DFT results

Calculations on Bi2TiO5 (Cmc21) with r2SCAN yield an isochoric specific heat at 298 K of 0.295 J/(g K).
With r2SCAN+rVV10, we obtain for Li3CuI4 (I-42m) an energy above hull of 20 meV/atom, a cohesive energy of 2.90 eV/atom, a density of 4.03 g/cm³ and a formation energy with spin-orbit coupling of -1.037 eV/atom.
Calculations on the In 3d photoelectron line of Zn4InGaO7 (P63/mmc) (reference: indium, in space group 139) with r2SCAN yield a binding energy from the valence band top of 442.87 eV, a binding energy shift of -1.03 eV, an initial state part of the shift of -2.78 eV and a screening part of the shift of 1.75 eV.
Calculations on Lu3Si5 on Si(111), with segregated Ga with r2SCAN yield an interface energy of 0.23 J/m².
With r2SCAN+rVV10, we obtain for C16H13IN2O (P-1) a mean Bader basin volume (C) of 9.9 Å³, a mean Bader basin volume (H) of 6.0 Å³, a mean Bader basin volume (O) of 14.9 Å³, a mean Bader basin volume (N) of 13.1 Å³ and a mean Bader basin volume (I) of 46.8 Å³.
Calculations on La2CoRuO8 (P-1) with HSE06 yield a computed band gap of 1.15 eV.
Calculations on sodium bismuth tetrafluoride (P4/mmm) with DD-PBE0 yield a computed band gap of 6.67 eV.
Calculations on CuZr2N3 (Immm) with r2SCAN yield a density of 6.59 g/cm³, an energy above competing phases of 100 meV/atom and a cohesive energy of 6.25 eV/atom.
Calculations on PtPdSn (C2/m) with PET-OMat-S (machine-learned potential) yield a lowest optical phonon at the zone centre (negative if imaginary) of 48.64 cm⁻¹.
With r2SCAN, we obtain for CsIrP (P4/nmm) a volume of 32.2 Å³ per atom.
Calculations on KAg3S2 (Fd-3m) with r2SCAN (remark: has imaginary modes; without LO-TO splitting) yield a top optical phonon of 308 cm⁻¹.
With r2SCAN+U, we obtain for gamma-sodium ferrite a hole mass (in the ab plane) of 3.6 m_e and a hole mass (along c) of 4.1 m_e.
With r2SCAN, we obtain for Sc4Mg3Pt (P4/mmm) a largest spin moment within a sphere of 0.25 μB.
With r2SCAN, we obtain for Ba3TeO6 (P21/c) a distance to the next valence band of 0.00 eV.
With r2SCAN+U, we obtain for La3FeO6 (Cmc21) a switching barrier upper bound of 206 meV/atom, a polar well depth upper bound of 206 meV/atom, an ideal switching field upper bound of 149 MV/cm and a non-polar reference's energy above the crystal of 206 meV/atom.
With r2SCAN+rVV10, we obtain for amorphous Si81Ca19 oxynitride with 38% N (remark: a learned potential made the glass; the cells have voids; this method failed its lab check; its conductivities tend to be low) a Allen-Feldman thermal conductivity (600 K) of 1.18 W/(m K).
Calculations on Zr3NbCo8 (R3m) with r2SCAN+SOC yield a magnetic anisotropy constant of 0.50 MJ/m³, a magnetic anisotropy energy of 0.064 meV per magnetic atom, a magnetic anisotropy field of 1.8 T, a magnetic hardness parameter of 1.17, a bound on the energy product of 92 kJ/m³ and a spin magnetisation of 0.68 T.
With r2SCAN+rVV10, we obtain for Cs2Cd3Te4 (Ibam) a volume of 37.9 Å³ per atom. Experiment gives it a volume of 37.08 Å³/atom (diffraction).
Calculations on the interface of Al0.0625Ga0.9375N with In0.125Al0.875N, (0001) orientation, at the in-plane lattice constant of GaN with HSE06+SOC yield an electron barrier from the first layer into the second of 0.569 eV, a computed first layer's gap of 3.346 eV and a computed second layer's gap of 4.338 eV.
Calculations on Cu3(P2O7)2 (P21/c) with r2SCAN yield a mean Bader basin volume (Cu) of 9.1 Å³, a mean Bader basin volume (P) of 2.8 Å³ and a mean Bader basin volume (O) of 14.9 Å³.
With HSE06+D3, we obtain for Bi2STeCl2 (P3m1) (uniaxial strain ε = +2% along [0001]) a lowest optical phonon at the zone centre (negative if imaginary) of 13.03 cm⁻¹.
Calculations on Cs2KZrOH5 (I4mm) with r2SCAN+rVV10 yield a mean electron mass of 0.82 electron masses.
With r2SCAN+U, we obtain for iron orthotantalate (C2/m) a shear modulus of 65.0 GPa, a Young's modulus of 175 GPa, a Poisson ratio of 0.34, a density of 6.51 g/cm³, a hydrostatic bulk modulus of 187 GPa and a universal anisotropy index of 0.68.
Calculations on NiSe2 (C2/m) (+3.6% biaxial strain in the (001) plane) with MVS yield a density of states within about 0.2 eV of the Fermi level of 0.577 states/eV per atom.
Calculations on As interstitial migration in cuprite red copper oxide (-1 charge state) with RPA+ on r2SCAN's orbitals (remark: The lowest form's or the saddle's largest moves, in the smaller cell and then in HSE06, add up to over 0.8 Å, so HSE06's value is less sure; this method missed its lab check) yield a migration barrier (in all three dimensions) of 0.81 eV.
With r2SCAN, we obtain for CuPtF6 (Cc) an effective density of valence states at 300 K of 1.3e+21 per cm³, a distance to the next valence band of its spin of 0.00 eV and a distance to the valence top of the other spin of 0.42 eV.
With r2SCAN, we obtain for Zr3Co8Al (R3m) a log moment slope with log volume of 1.82 and a hydrostatic bulk modulus of 164 GPa.
Calculations on SrP7 (P21/c) with HSE06 yield an electronic permittivity of 8.54, a refractive index of 2.92, a birefringence of 0.526, a reflectance below the gap of 0.240 and an electronic polarisability of 30.1 Å³ per formula unit.
Calculations on TaGe2 (P6222) (+2.25% shear strain between [0001] and [1-100]) with HSE06 yield a computed band gap of 0.00 eV. Experimentally, unstrained TaGe2 (C40, P6222) has a band gap of 0 eV (a metal, no gap).
With PBEsol, we obtain for Li3AsSe4 (P-43m) a volume of 23.5 Å³ per atom.
With r2SCAN, we obtain for BaYAuSi3 (Fmmm) an absorption of a small sphere in water (400 to 700 nm) of 13 μm²/μm³ and an absorption of a small sphere in water (700 to 1350 nm) of 5.6 μm²/μm³.
Calculations on chalcopyrite CuGaTe2 (I-42d) (temperature: 600, bands: hse06, carriers: holes, doping: 19) with AMSET without the carriers' screening of phonons (r2SCAN's bands fitted to HSE06's, with spin-orbit coupling) yield a mobility of holes at 600 K by AMSET of 113 cm²/(V s), a mobility of holes at 600 K by AMSET along the second-best axis of 111 cm²/(V s), a share of polar phonons in the pure crystal's scattering of holes at 600 K of 89 %, a rate at which polar phonons scatter holes in the pure crystal at 600 K of 31.4 per ps, a mobility with 10¹⁹ holes per cm³ at 600 K by AMSET of 80 cm²/(V s) and a conductivity with 10¹⁹ holes per cm³ at 600 K by AMSET of 129 S/cm.